Compound; Symmetry; System; Functional; Remark; Result; expt.
coesite (silica); -; -2% (100) biaxial strain; mBJ; -; orientationally averaged effective hole mass (harmonic average) 3.572 m_0; -
N1 Ti3 Zn3; Fd-3m; Zr dopant on a Ti site (ZrTi), 1 out of 12; DFT-HSE06; -; substitution energy 0.1 eV; -
Bi1 Fe2 In1 O6; R3; -; r2SCAN+U; -; "stiffness matrix element C11 294 GPa; stiffness matrix element C12 148 GPa; stiffness matrix element C13 94.0 GPa; stiffness matrix element C33 201 GPa; stiffness matrix element C44 64.2 GPa; stiffness matrix element C14 8.6 GPa"; -
lithium hafnate; C2/c; n-type conduction; HSE06 with spin–orbit coupling; -; "(PF/τ)_max (300 K) 9.7 ×10¹⁰ W/(m K² s); (PF/τ)_max (600 K) 28 ×10¹⁰ W/(m K² s); (PF/τ)_max (900 K) 47 ×10¹⁰ W/(m K² s)"; -
Ca12 O25 Te4; P1; -; DFT-r2SCAN; -; average volume per atom 14 A^3/atom; -
Ga1 O3 Sc1; Pnma; -; AMSET without the carriers' screening of phonons (r2SCAN's bands fitted to HSE06's, with spin-orbit coupling); -; "μ_n at 900 K from AMSET 6 cm²/Vs; AMSET power factor at 900 K and optimal electron doping 1.5 μW/(cm K²); AMSET thermopower at n = 10¹⁹ cm⁻³ and T = 900 K -325 μV K⁻¹; peak n-type ZT at 900 K with an assumed lattice thermal conductivity 0.13; AMSET-calculated n-type mobility at 900 K along the axis with the second-highest mobility 6 cm²/Vs; inverse electron lifetime due to polar phonons in the impurity-free crystal at 900 K 484.8 per ps"; -
Br1 Sb1 Te1; C2/m; neutral vacant Te site (VTe), 36 atoms per supercell, pure elements as reference; PBEsol+D3; doubtful: it includes the strain energy of another functional's geometry; formation energy E_f 1.5 eV; -
C2H8ONI; P-1; -; r2SCAN+rVV10; -; average volume per atom 10 A^3/atom; volume = 10.55 Å³/atom (150 K, diffraction)
Mg1 O6 Zn5; C2/m; -; DFT-HSE06; -; calculated band gap 3.1 eV; -
monoclinic aluminum niobate; -; -; DFT-r2SCAN; -; total (electronic + ionic) dielectric constant 12; static permittivity = 12 (ceramic, at microwave frequency)
Fe4 O15 Sr5 W1; C2/m; -; r2SCAN+U; -; "density of states effective mass for electrons 0.87 m_0; conduction-band effective DOS at room temperature 2e+19 cm⁻³; spacing of the two lowest conduction bands in the spin channel of the CBM 0.68 eV; exchange splitting between the conduction band minima of the two spin channels 1.46 eV; hole effective mass m_p* 0.92 m_0; valence-band density-of-states effective mass 1.9 m_0"; -
Mg4 Se5 Zn1; R3m; -; r2SCAN and r2SCAN+rVV10; -; "largest linear electro-optic coefficient 1.10 pm/V; (n³r)_max 11.1 pm/V; maximum electro-optic figure of merit n³r/ε (ε along the field) 1.52 pm/V"; -